Formula  Symmetry  Case  observed  Functional  Atomic volume [Å³ per atom]
AlB2-type niobium diboride  #191  at 4 GPa  -  SevenNet-l3i5 (machine-learned potential)  9.3
Hf3O4S2  #164  -  -  r²SCAN+rVV10  14.6
CRu3Zr  #221  at 6 GPa  -  PBE  13.5
AlSb2Ti5  #140  -  -  r2SCAN  17.8
Hf3Ni4Sb4  #38  -  -  r²SCAN+rVV10  19.5
Mo2S10Zr3  #149  -  -  r²SCAN+rVV10  21.5
Na2TaWO6  P4/mmm  -  -  r²SCAN+rVV10  11.9
cubic Laves phase Pt2Y  -  -  volume 18.12 Å³/atom (diffraction)  r2SCAN  18.6